Calculated properties

crystal, space group, case, functional, remark, result, experimental value
α-Ti, P63/mmc, at 4.5 GPa, r²SCAN, doubtful, ⟨v_F⟩ 3.092 10⁵ m/s, -
AuCu3-type YIn3, Pm-3m, -, LDA, doubtful, ⟨v_F⟩ 6.415 10⁵ m/s, -
AgSn3, P-6m2, -, GGA-PBE, doubtful, ⟨v_F⟩ 10.01 10⁵ m/s, -
InBNAs, R3m, -, LAK, -, ⟨v_F⟩ 9.895 10⁵ m/s, -
AuCu3-type LaPd3, -, -, GGA-PBE, doubtful, ⟨v_F⟩ 7.524 10⁵ m/s, -
TiIn2, I4/mmm, -, GGA-PBEsol, -, ⟨v_F⟩ 3.818 10⁵ m/s; intraband plasma frequency ω_p (isotropic average) 3.285 eV; in-plane Drude plasma frequency 3.552 eV; unscreened plasma frequency along c 2.673 eV; direction-averaged ρλ 23.27 10⁻¹⁶ Ω m²; ab-plane ρ × λ 21.37 10⁻¹⁶ Ω m², -
AgCuAl2, P3m1, -, revPBE+D3(BJ), -, ⟨v_F⟩ 8.525 10⁵ m/s, -
cubic ReO3, Pm-3m, 5 GPa, GGA-PBEsol, -, ⟨v_F⟩ 8.899 10⁵ m/s; intraband plasma frequency ω_p (isotropic average) 5.898 eV; direction-averaged ρλ 12.88 10⁻¹⁶ Ω m², ReO3 (Pm-3m) at ambient pressure: plasma energy = 5.5 eV
B2 TiRu, Pm-3m, -, PBE+SOC, doubtful, ⟨v_F⟩ 6.291 10⁵ m/s, -
AgCuSn2, P3m1, -, WC, doubtful, ⟨v_F⟩ 9.009 10⁵ m/s, -
D022 VAl3, -, +4.5% axial strain in the [110] direction, r²SCAN, -, ⟨v_F⟩ 2.173 10⁵ m/s; E_strained − E_unstrained 24.94 meV per atom; uniaxial stress σ (positive in tension) 11.58 GPa, -
B2 WMo, -, -, r²SCAN, doubtful, ⟨v_F⟩ 6.031 10⁵ m/s, -